First-principles data

Formula, Symmetry, System, measured, Functional, Computed lowest direct band-gap energy E_dir [eV]
BaZrN2, P4/nmm, uniaxial [001] strain of +3%, "unstrained BaZrN2 (P4/nmm): smallest direct gap 1.99 eV (298 K, diffuse reflectance)", DFT-PBEsol, 1.014